Simulation summary

Task: estimate the DFT (LDA) result for bixbyite-type Tm2S3.
Answer: ΔH_f -2.16 eV/atom

Task: estimate the DFT-r2SCAN result for Ag1 Cu5 Pd2 (space group I4/mmm, no. 139).
Answer: ΔH_f -0.04 eV/atom

Q: What does MS2 give for δ-YH2 (space group Fm-3m)?
A: The ΔH_f is -0.84 eV/atom.
In the lab, it shows a formation enthalpy of -219.6 kJ/mol (quoted from Khatamian and Manchester's Y-H assessment).

Q: What does r2SCAN+U+rVV10 give for Cl1 Ni1 O2 (space group P-1, no. 2)?
A: The ΔH_f is -0.54 eV/atom.

Q: What does DFT-PBEsol give for K5NaO2Po (space group P4/mmm)?
A: The ΔH_f is -1.00 eV/atom.

Task: estimate the DFT-PBEsol result for Hf4ZrTiSn2 (space group I4/mmm).
Answer: ΔH_f -0.31 eV/atom

Q: What does MACE-MPA-0 (machine-learned potential) give for Ag1 Bi1 Zn1 (space group C2/m, no. 12)?
A: The ΔH_f is 0.05 eV/atom.

Q: What does DFT-r2SCAN give for Co1 La2 Y2 (space group C2/m, no. 12)?
A: The ΔH_f is 0.03 eV/atom.

Task: estimate the PET-OMAD-S (machine-learned potential) result for As1 Hf1 Ti1 (space group P-62m, no. 189).
Answer: ΔH_f -0.94 eV/atom

Q: What does DFT-r2SCAN give for WNiRhIr (space group I-4m2)?
A: The ΔH_f is -0.23 eV/atom.

Task: estimate the DFT-r2SCAN result for AgHfNbO5 (space group C2/c).
Answer: ΔH_f -2.63 eV/atom

Task: estimate the r2SCAN+rVV10 result for Ag2AlBS4 (space group I-4).
Answer: ΔH_f -0.61 eV/atom

Q: What does r2SCAN+U give for Ni3 O9 Sr4 (space group P321, no. 150)?
A: The ΔH_f is -2.10 eV/atom.

Task: estimate the AM05 result for C1 Ga2 N1 Sc4 (space group P-3m1, no. 164) (remark: doubtful: it includes the strain energy of another functional's geometry).
Answer: ΔH_f -0.90 eV/atom

Q: What does DFT-r2SCAN give for Ag1 La4 Ru2 (space group P1, no. 1)?
A: The ΔH_f is -0.24 eV/atom.

Q: What does DFT-r2SCAN give for Au5 Ga2 Ge2 (space group C2/m, no. 12)?
A: The ΔH_f is -0.02 eV/atom.

Q: What does DFT-r2SCAN give for Al4 Cu1 Pt2 (space group R-3m, no. 166)?
A: The ΔH_f is -0.85 eV/atom.

Task: estimate the HSEsol result for Sr4Th3Sn2As8 (space group R-3m).
Answer: ΔH_f -1.27 eV/atom

Task: estimate the DFT-r2SCAN result for Li4 S1 Se1 (space group P4/mmm, no. 123).
Answer: ΔH_f -1.46 eV/atom

Q: What does PET-OMAD-S (machine-learned potential) give for In2 N1 Ti2 (space group R-3m, no. 166)?
A: The ΔH_f is -0.98 eV/atom.

Task: estimate the r2SCAN+rVV10 result for BaSn2Cl6 (space group P-31m).
Answer: ΔH_f -1.72 eV/atom

Task: estimate the DFT-r2SCAN result for Co3Cu5 (space group R-3m).
Answer: ΔH_f 0.10 eV/atom

Q: What does r2SCAN+U give for Cr3 Ni1 O6 (space group R-3m, no. 166)?
A: The ΔH_f is -1.82 eV/atom.

Task: estimate the DFT-r2SCAN result for N3 Ti2 Zr2 (space group C2/m, no. 12).
Answer: ΔH_f -1.76 eV/atom

Task: estimate the TM result for Ag3 Mn1 S4 (space group I-42m, no. 121).
Answer: ΔH_f -0.11 eV/atom

Task: estimate the MACE-MPA-0 (machine-learned potential) result for Cu1 Ni2 Sc3 (space group P4/mmm, no. 123).
Answer: ΔH_f -0.43 eV/atom

Task: estimate the DFT (LDA) result for Mo1 Pt3 (space group I4/mmm, no. 139) (remark: doubtful: it includes the strain energy of another functional's geometry).
Answer: ΔH_f -0.30 eV/atom

Task: estimate the r2SCAN+U+rVV10 result for Cl8 Mn3 Na1 (space group C2/m, no. 12).
Answer: ΔH_f -1.56 eV/atom

Q: What does r2SCAN+rVV10 give for Cd1 Te1 (space group Pm-3n, no. 223)?
A: The ΔH_f is -0.36 eV/atom.
Experiment gives Cd1 Te1 (F-43m) a formation enthalpy of -93 kJ/mol.

Task: estimate the HSE06+D3 result for Ni1 P1 S3 (space group C2/m, no. 12) (remark: D3 may have made this false).
Answer: ΔH_f -0.57 eV/atom

Task: estimate the r2SCAN+rVV10 result for Fr3CuCl5 (space group I4/mcm).
Answer: ΔH_f -1.79 eV/atom

Task: estimate the DFT (LDA) result for As3 Ge1 Mg2 P1 Pb1 (space group P1, no. 1) (remark: doubtful: it includes the strain energy of another functional's geometry).
Answer: ΔH_f -0.18 eV/atom